DFT results

formula & symmetry & functional & formation energy from the elements [eV/atom] & measured \\
\hline
příbramite (copper antimony diselenide) & Pnma & r2SCAN+rVV10 & -0.2 & formation enthalpy -98.49 kJ/mol, or -0.2552 eV/atom (powder, 298 K, EMF) \\
ZnSiN2 & R3m & PET-OMAD-S (machine-learned potential) & -0.6 & - \\
thionyl fluoride & P212121 & r2SCAN+D4 & -1.6 & - \\
CaLa2GeI4 & P-3m1 & r2SCAN+rVV10 & -1.6 & - \\
GaAl2N3 & P3m1 & PET-OMAD-S+D3(BJ) (machine-learned potential) & -1.2 & - \\
VNbCB & P3m1 & DFT-PBE & -0.5 & - \\
CoAlSi & Pnma & DFT-PBEsol & -0.5 & - \\
Li3Sc(BO3)2 & P1 & DFT-HSE06 & -2.7 & - \\
BaCa & Pm-3m & DFT-r2SCAN & 0.0 & - \\
GeH2Br2 & C2/c & rev-vdW-DF2 & -0.2 & - \\
Co5Pt11Sn2 & Cmmm & DFT-PBE & -0.1 & - \\
Nd3GaO6 & Cmc21 & DFT-r2SCAN & -3.3 & - \\